Calculated properties

Q: What does HSE06 give for substitutional Ge on the Ga site next to substitutional Fe on the Ga site (GeGa–FeGa) in gallium nitride (GaN)?
A: The complex binding energy (Fermi energy at the valence band edge, energy cost of separating the pair) is 0.01 eV, the complex binding energy (Fermi energy at mid-gap, energy cost of separating the pair) is 0.01 eV, the complex binding energy (Fermi energy at the conduction band edge, energy cost of separating the pair) is 0.55 eV and the complex binding energy (neutral defects, energy cost of separating the pair) is 0.99 eV.

Task: estimate the r2SCAN result for Ta$_2$S$_3$ [P6$_3$22, No. 182].
Answer: V/N 18.2 Å³ per atom

Task: estimate the RS-DDH+SOC result for germanium diiodide (GeI$_2$) [R-3m, No. 166].
Answer: calculated band gap 2.55 eV
When GeI2 (P-3m1) is measured, the band gap is 2.59 eV (optical measurement).

Q: What does r2SCAN give for LaY$_2$PdAl$_3$Si$_2$ [Amm2, No. 38]?
A: The bulk modulus is 91 GPa.

Task: estimate the r2SCAN result for Ti$_3$Sn [I4/mmm, No. 139].
Answer: shortest Ti–Sn distance 2.87 angstrom and shortest Ti–Ti distance 2.87 angstrom

Q: What does r2SCAN+rVV10 give for LaAu2Bi [P63/mmc]?
A: The CIE 1976 lightness is 75, the CIELAB a* is 6, the b* is -1 and the C* value in CIELAB color space is 6.

Q: What does r2SCAN give for Rb$_5$F$_6$ [C2/m, No. 12]?
A: The V/N is 24.7 Å³ per atom.

Task: estimate the r2SCAN result for Y$_6$N$_5$ [C2/m, No. 12].
Answer: vib. free energy (50 K) 51 meV per atom, vib. free energy (100 K) 50 meV per atom, vib. free energy (200 K) 40 meV per atom, vib. free energy (298 K) 21 meV per atom, vib. free energy (600 K) -77 meV per atom and vib. free energy (1000 K) -264 meV per atom

Task: estimate the r2SCAN-L result for Mg$_2$Cd$_2$Zn$_2$TeSe$_5$ [Pm, No. 6] (remark: doubtful: it includes the strain energy of another functional's geometry).
Answer: E$_f$ -0.87 eV per atom

Task: estimate the PBEsol result for tetragonal tungsten bronze K$_2$LaNb$_5$O$_{15}$ [P4/mbm, No. 127] (-3.6% biaxial (001) strain at constant perpendicular cell length).
Answer: harmonic mean of the directional hole effective masses 2.457 m_0, E$_{strain}$ 42.85 meV per atom and direction-averaged in-plane stress σ$_{ip}$ (positive for tension) -14.88 GPa

Task: estimate the HSE06 result for a disordered solid solution of ZnGe$_{0.5}$Si$_{0.5}$N$_2$ [Pna2$_1$, No. 33].
Answer: calculated E$_g$ (with SOC) 4.10 eV and calculated bowing constant of the band gap 0.43 eV

Task: estimate the r2SCAN result for Y$_4$PNS$_2$ [P2/m, No. 10].
Answer: EFG tensor eigenvalue V$_{zz}$ for P -0.48 ×10²¹ V/m², EFG asymmetry parameter η at the P site 0.81, EFG tensor eigenvalue V$_{zz}$ for N -0.66 ×10²¹ V/m², EFG asymmetry parameter η at the N site 0.08, absolute value of the nuclear quadrupole coupling constant of nitrogen 0.324 MHz and highest nuclear quadrupole resonance frequency of nitrogen 0.249 MHz

Task: estimate the r2SCAN+U result for BaCrF5 [P212121] (at 300 K).
Answer: cubic anharmonicity of the forces at classical thermal amplitudes as a percentage of the harmonic term 19, Γ$_{4ph}$ as a percentage of Γ$_{total}$ for heat-carrying phonons 11 and off-diagonal contribution to lattice thermal conductivity in percent 25

Task: estimate the r2SCAN result for La3RhIn3Sn2 [P-62m].
Answer: elastic shear modulus 41.1 GPa, Young's modulus of elasticity 101 GPa, negative ratio of transverse to axial strain 0.23, mass per unit volume 7.57 g/cc, bulk modulus B 63.4 GPa and A^U 0.31

Q: What does r2SCAN give for B1 potassium hydride?
A: The average frequency weighted by the K partial VDOS is 102 cm-1 and the average frequency weighted by the H partial VDOS is 602 cm-1.

Q: What does r2SCAN+rVV10 shifted to the HSE06 gap give for C$_{10}$H$_8$CdN$_2$O$_4$S [P-42$_1$m, No. 113]?
A: The long-wavelength limit of the optical refractive index n$_∞$ is 1.75, the electronic dielectric constant is 3.06, the n(589 nm) is 1.79, the optical birefringence (λ → ∞) is 0.224, the double refraction for 589 nm light is 0.259 and the reciprocal dispersive power is 24.